When YGaNpO₆ [P-31c, no. 163] is calculated with r2SCAN, the volume is 13.1 Å³/atom. When YW₄B [P2₁/c, no. 14] is calculated with r2SCAN, the volume is 16.5 Å³/atom. When LaRh₂Pt₃ [Cmmm, no. 65] is calculated with PBEsol, the volume is 17.7 Å³/atom. When CsNbS6 [Cc] is calculated with r²SCAN+rVV10, the volume is 26.7 Å³/atom. When MgInRhO4 [P4122] is calculated with r2SCAN, the volume is 11.9 Å³/atom. We ran r2SCAN on Hf₈Zn [I4/mmm, no. 139] (at 2 GPa) and found that its volume is 20.9 Å³/atom. We ran r²SCAN+rVV10 on AlNi₄Sb [F-43m, no. 216] and found that its volume is 12.6 Å³/atom. When BaZnSe2 [Pmc21] is calculated with r²SCAN+rVV10, the volume is 28.8 Å³/atom. When C15H13Cl4N3Zn [Imm2] is calculated with r²SCAN+rVV10, the volume is 12.1 Å³/atom. Experimentally, it has a volume of 12.54 Å³/atom (293 K, diffraction).